Computed values

Nb_Hf in K2NiF4-type Sr₂HfO₄ was studied in HSE06 (remark: The perfect crystal gains by a distortion that a defect or a carrier set off in another calculation, so it is probably unstable at 0 K, and these numbers are for the undistorted form), where its charge-state transition level (+1/0) referenced to the VBM equals 3.84 eV, its charge-state transition level (+1/0) under the CBM equals 1.43 eV, its charge-state transition level (0/-1) referenced to the VBM equals 4.62 eV, its charge-state transition level (0/-1) under the CBM equals 0.65 eV, its charge-state transition level (-1/-2) referenced to the VBM equals 5.11 eV and its charge-state transition level (-1/-2) under the CBM equals 0.16 eV.
Within r²SCAN+U, NaFeZr2F11 (C2/m) is found to have a largest on-site spin moment (sphere-integrated) of 3.48 μB.
Within r²SCAN+rVV10, tetragonal intermetallic In₂GaBi (No. 123) is found to have an In 5s contribution to N(E_F) in states per eV per In atom of 0.13, an In 5p contribution to N(E_F) in states per eV per In atom of 0.25, a Ga 4s contribution to N(E_F) in states per eV per Ga atom of 0.088, a Ga 4p contribution to N(E_F) in states per eV per Ga atom of 0.35, a Bi 6s contribution to N(E_F) in states per eV per Bi atom of 0.034 and a Bi 6p contribution to N(E_F) in states per eV per Bi atom of 0.43.
CsKNa2Se2 (P4mm) (on the lattice of CsKNa2S2) was studied in HSE06, where its average nearest-neighbor distance equals 3.033 Å and its average distance from the Se site to its 4 nearest neighbors equals 2.855 Å.
monoclinic Cr₂AsPS₈ (No. 8) was studied in r²SCAN+rVV10, where its enthalpy of formation equals -0.61 eV atom⁻¹.
hexagonal Ho₅Zr₃Ni₁₆As₁₂ (holmium zirconium nickel arsenide) (No. 189) was studied in r2SCAN, where its As 4s-band center vs. E_F (occupied states) equals -12.46 eV, its As 4p PDOS per atom integrated over occupied states equals 3.9 and its As 4p-band center vs. E_F (occupied states) equals -4.74 eV.
Within r2SCAN, NaZnUN3 (P21/m) is found to have an electron effective mass along [010] of 4.8 m_0, a m_e* (8° from [100]) of 7.5 m_0 and an electron m* at 8° relative to the a–b plane normal of 18 m_0.
rhombohedral Ba₂Pt₆AsP (No. 166) was studied in r2SCAN, where its imaginary dielectric function ε_2 (interband only) at 3 eV equals 12 and its imaginary dielectric function ε_2 (interband only) at 5 eV equals 6.1.
Within r2SCAN, CrUSe3 (Pnma) (at 300 K) is found to have a wavenumber below which vibrational modes carry 50% of the heat current of 33 cm⁻¹ and a wavenumber below which vibrational modes carry 90% of the heat current of 121 cm⁻¹.
Measurements on GeS (Pnma) find a cohesive energy of 715 kJ/mol (heats of formation). Measurements on GeS (amorphous) find a density of 3.31 g/cm³ (red-brown form, specific gravity). Within r2SCAN, tetragonal GeS (No. 136) is found to have an energy above hull (E_hull) of 146 meV per atom, a cohesive energy per atom of 3.57 eV atom⁻¹ and a ρ of 4.17 g/cm3.
Within GFN1-xTB (tight binding), Ga2AlP3 (Cm) (at 4 GPa) is found to have a volume of 21.0 Å³ per atom.
Within HSE06, trigonal AgScTe₂ (silver scandium telluride) (No. 156) is found to have a computed smallest direct band-gap energy E_g,dir of 1.80 eV.
Within r2SCAN, monoclinic intermetallic La₂Mg₃Pd₂ (No. 12) is found to have a Pd quadrupolar coupling constant C_Q (absolute value) of 163 MHz and a position of the highest-frequency peak in the palladium NQR spectrum of 45.4 MHz.
Within r2SCAN, orthorhombic Mn₅Rh₆Sb (manganese rhodium antimonide) (No. 71) is found to have a Sb 5p PDOS per atom integrated over occupied states of 3.3 and a Sb 5p-band center vs. E_F (occupied states) of -4.94 eV.
Experiment gives V5S8 (C2/m) an ordered moment of 1.5 μB (for V, neutron diffraction). Within r2SCAN, V5S8 (C2/m) is found to have a largest on-site spin moment (sphere-integrated) of 1.77 μB.
Within r²SCAN with HSE06 band edges, Ca_Ti in triclinic Ca₄TiN₄ (calcium titanium nitride) (No. 2) (remark: further charges may be stable) is found to have a charge-state transition level (+3/+2) under the CBM of 2.34 eV, a charge-state transition level (+2/-1) referenced to the VBM of 0.89 eV, a charge-state transition level (+2/-1) under the CBM of 1.59 eV, a charge-state transition level (-1/-2) referenced to the VBM of 1.03 eV and a charge-state transition level (-1/-2) under the CBM of 1.45 eV.